Simulation summary

* YAgSb2 (P4/nmm): LAK density of states within about 0.2 eV of the Fermi level 0.260 states/eV per atom
* hexagonal TmRu3Si2 (thulium ruthenium silicide) (P6/mmm, #191): r2SCAN (remark: 4f levels left out) computed band gap 0.00 eV
* rhombohedral LiIrO3 (lithium iridium oxide) (R3c, #161): r2SCAN magnetic moment 0.00 μB per atom
* tetragonal SrPbMo2O8 (strontium lead molybdenum oxide) (I-4, #82): HSE06 computed band gap 4.00 eV
* trigonal BaSrFe4O8 (barium strontium iron oxide) (P31m, #157): r2SCAN largest atomic moment 3.47 μB, magnetisation 0.00 T, lead of parallel spins over the best other order -463 meV per magnetic atom
* K5AuP2 (P63/mmc): r2SCAN+rVV10 magnetic moment 0.00 μB per atom
* NaNbO2 (P63/mmc): HSE06, of the electrons alone, at long wavelengths birefringence 1.339, refractive index 2.755
* ZrN on 1.8 nm HfO2 and 0.7 nm SiO2, cap plane with 1 Al and 1 Sc, oxygen plane with 3 vacant, contact plane with 4 vacant: LDA threshold voltage 0.633 V, log10 of the gate leakage -5.87 A/cm², effective work function 4.84 eV, work of separation 8.22 J/m²
* tetragonal Cu2ZnSnSe4 (copper zinc tin selenide) (I-42m, #121): r2SCAN density 5.63 g/cm³, energy above competing phases 8 meV/atom, cohesive energy 3.30 eV/atom, states at Fermi level 0.00 per eV per atom; vs expt.: density = 5.67 g/cm³ (stannite, 298 K)
* cubic Pd (Fm-3m, #225): r2SCAN density of states within about 0.2 eV of the Fermi level 2.061 states/eV per atom, mean Fermi velocity 2.886 10⁵ m/s, Drude plasma energy (mean over directions) 7.285 eV, resistivity times mean free path, ρλ (mean over directions) 4.489 10⁻¹⁶ Ω m²; vs expt.: plasma energy = 5.5 eV
* orthorhombic Li2MnOS (Pmma, #51): r2SCAN computed band gap 1.34 eV
* hexagonal Lu-Ag-Sn compound LuAgSn (P-62m, #189): PBE density 9.67 g/cm³, cohesive energy 3.78 eV/atom, states at Fermi level 0.15 per eV per atom
* PtAu (R-3m): r2SCAN phonon-limited resistivity at 300 K along the best direction 3.17 μΩ cm, ratio of the highest to the lowest resistivity by direction 1.50, phonon-limited resistivity at 77 K by Ziman's formula in r2SCAN 0.82 μΩ cm, rise of the phonon-limited resistivity with temperature at 300 K in r2SCAN 0.346 % per K, Drude lifetime of the electrons at 300 K in r2SCAN 24.2 fs, plasma energy in r2SCAN 7.03 eV
* WMoSi4 (tungsten molybdenum silicide), (100) surface slab, t_film ≈ 8 Å, surface ∥ parent {001}_tet: PBE+SOC work function 4.46 eV
* Hf3Ge2 (P4/mbm): PBE density of states within about 0.2 eV of the Fermi level 0.646 states/eV per atom
* orthorhombic K2O2 (potassium oxide) (Cmce, #64): PBEsol, fully quasi-harmonic mean linear thermal expansion at 300 K in the full quasi-harmonic approximation by PBEsol 35.7 10⁻⁶/K
* orthorhombic La3Pd4Ge4 (lanthanum palladium germanide) (Immm, #71): r2SCAN formation energy -0.97 eV per atom
* monoclinic Sr2MnWO6 (strontium manganese tungsten oxide) (P21/c, #14): PBEsol computed least direct gap 0.59 eV
* rhombohedral C (R-3m, #166), under 3 GPa pressure: optB88-vdW volume 8.6 Å³ per atom; vs expt.: C (Fd-3m) at ambient pressure: volume = 5.67 Å³/atom (293 K, diffraction)
* SiCl2 (Cmcm): r2SCAN+D4 volume 31.6 Å³ per atom; vs expt.: SiCl2 (C2/c): volume = 30.35 Å³/atom (293 K, diffraction)
* trigonal BCl2Zr2 (P-3m1, #164): r2SCAN+rVV10 density 4.56 g/cm³, energy above competing phases -69 meV/atom, cohesive energy 5.84 eV/atom, states at Fermi level 0.22 per eV per atom
* tetragonal TlPd2Te2 (thallium palladium telluride) (I4/mmm, #139): PBE volume 26.1 Å³ per atom
* α-As2Te3: rev-vdW-DF2 volume 28.8 Å³ per atom; vs expt.: volume = 28.47 Å³/atom (diffraction)
* rhombohedral B2CoLuO6 (R-3, #148): DD-r2SCANH with spin-orbit coupling computed band gap 5.26 eV
* rhombohedral NaUN2 (sodium uranium nitride) (R-3m, #166): HSE06 formation energy -1.30 eV per atom
* tetragonal FNi2O4P (I41/amd, #141): a study of an altermagnet's splitting in HSE06 (with r2SCAN+U's k-mesh correction) mean altermagnetic splitting in HSE06 0.081 eV
* cubic BP: PBE+D3 volume 11.6 Å³ per atom; vs expt.: volume = 11.77 Å³/atom (diffraction)
* trigonal CNNbV (P3m1, #156), (11-20) slab, d_slab = 7.3 Å: PET-OMat-S (machine-learned potential) surface energy 2.55 J/m²
* rhombohedral B2MgN2Ti2 (R-3m, #166): PBE bulk modulus 216 GPa
* CsCuSc2O4 (P-6m2): r2SCAN+rVV10 formation energy -2.75 eV per atom
* BaTh3Ir2 (P6/mmm): r2SCAN+rVV10 volume 31.2 Å³ per atom
* Na2Mg(CO3)2 (R-3): r2SCAN magnetic moment 0.00 μB per atom